Computed values

PET-MAD-S 1.6 (machine-learned potential) predicts that GaAl2PSb2 in Cm has a bulk elastic modulus of 59 GPa.

HSE06@PBE predicts that rhombohedral yttrium oxyfluoride has a calculated VBM–CBM gap of 6.84 eV. In experiments on it, the band gap is 7.2 eV (powder).

DFT-PBE gives magnesium metagermanate in Cm an a of 12.70 Å, a lattice parameter b of 3.006 Å, a unit cell dimension c of 6.061 Å, a crystal density of 4.284 g/cm³, an average nearest-neighbor distance ⟨d_NN⟩ of 1.847 Å and a β (conventional cell) of 103.7 deg. As measured, MgGeO3 (ilmenite, R-3) has a density of 4.97 g/cm³.

DFT (r2SCAN) gives NbTiCN in R3m an E_form of -1.25 eV/atom.

DFT-PBE gives BiSr3BO3 in P63/mmc an atomic volume of 22.0 Å³/atom.

DFT-PBEsol predicts that Ni2CaSi2 in I4/mmm (remark: without LO-TO splitting) has a maximum zone-center phonon frequency (no LO-TO splitting) of 361 1/cm.

r2SCAN+D4 predicts that LaOI in R-3m has an atomic volume of 27.4 Å³/atom. Experiment gives LaOI (P4/nmm) a volume of 26.12 Å³/atom (diffraction).

DFT-PBE gives HfZnCu2S4 in I-4 (under uniaxial strain of -1% in the [110] direction) (remark: doubtful) a hole effective mass m_h* harmonically averaged over directions of 0.786 m_0.

MACE-MPA-0 (machine-learned potential) gives Al2Mo in P6/mmm a minimum optical phonon frequency ω_min at the Γ point (imaginary modes negative) of -28.04 1/cm.

r2SCAN+D4 gives BiLi5O in F-43m (at a pressure of 4 GPa) a hole effective mass m_h* harmonically averaged over directions of 0.226 m_0.

PBE0 gives CuAu-ordered GaAs0.5P0.5 a calculated VBM–CBM gap of 2.57 eV. In the lab, GaAs0.5P0.5 (alloy, F-43m) shows a band gap of 2.05 eV.

PBEsol+DMFT at 600 K gives KMo2F7 in Fm-3m (double counting: following, kelvin: 600) a share of the density of states projected onto magnetic ions at the poorer gap edge in dynamical mean-field theory (0 if there is no gap or a wide band sets it) of 89 %.

DFT-PBE predicts that K2SrSn4 in Cmcm has a crystal density of 3.31 g/cm³, an energy relative to competing phases of 123 meV/atom and an E_coh of 2.57 eV/atom.

DFT (r2SCAN) gives PdNiMn2As2 in P4/nmm an E_form of -0.40 eV/atom.

DFT-PBE predicts that Gd2NaCF3 in R3m has a crystal density of 6.09 g/cm³, an energy relative to competing phases of 50 meV/atom and an E_coh of 5.23 eV/atom.

DFT (LDA) predicts that a 2D sheet of ordered In0.5Ga0.5S has a minimum optical phonon frequency ω_min at the Γ point (imaginary modes negative) of 55.27 1/cm.

r2SCAN+rVV10 gives Sn4Sr3Se7 in Cm an E_form of -1.26 eV/atom.

r2SCAN gives GaP doped to 10^18.2 cm⁻³ with beryllium and grown at 750 °C with the anion chemical potential a fraction 0.4 of the way from the anion-poor to the anion-rich limit a log₁₀(p/cm⁻³) of 18.10 and a chemical-potential supersaturation of -0.671 eV.

DFT-PBE gives CoSr2SbO6 in P-1 a total magnetic moment per atom of 0.00 μB/atom.

DFT (r2SCAN) gives BeCo2Ge2 in P-3m1 a bulk elastic modulus of 173 GPa.

hybrid DFT (HSE06) gives ordered InI0.5Br0.5 in P4/mmm a calculated VBM–CBM gap of 1.25 eV.

DFT-PBEsol predicts that calcium silicon nitride in I-42d has a piezoelectric coefficient e_33 along the direction of its maximum of 1.48 C m⁻², a highest longitudinal piezoelectric charge constant of 13.1 pC/N, a g_33,max of 78.5 mV m/N, a maximum shear piezoelectric coefficient of 58.5 pC/N, a hydrostatic piezoelectric coefficient d_h of 0.0 pC/N and a largest squared coupling factor of the longitudinal thickness mode of 5.9 %.

DFT (r2SCAN) predicts that In9Pt13 in C2/m has a width of the energy window where the principal components of Re ε differ in sign of 0.00 eV, a metric chroma (C*) of 8, a lightness in CIE L*a*b* colour space of 79, a CIELAB red–green component of 1, a b* value of 8 and a smallest principal value of ħω_p of 2.81 eV.

DFT (r2SCAN) gives CuLiO2 in C2/m an ε_∞ (r2SCAN) of 6.51.